Simulation summary

* gadolinium aluminate perovskite in #62, pH: 7: a Pourbaix diagram (r2SCAN, with tabulated energies of ions and oxides) energy above the Pourbaix hull at pH = 7 and E = 0 V 0.08 eV atom⁻¹, fraction of atoms, not counting oxygen and hydrogen, that pass into solution or the gas phase at pH 7 and a potential of 0 V 50 %
* U5N4S in R-3m, pH: 7: a Pourbaix diagram (r2SCAN, with tabulated energies of ions and oxides) energy above the Pourbaix hull at pH = 7 and E = 0 V 1.92 eV atom⁻¹, fraction of atoms, not counting oxygen and hydrogen, that pass into solution or the gas phase at pH 7 and a potential of 0 V 50 %, volume of oxygen-bearing solid decomposition products relative to the original volume at 0 V and pH 7 1.3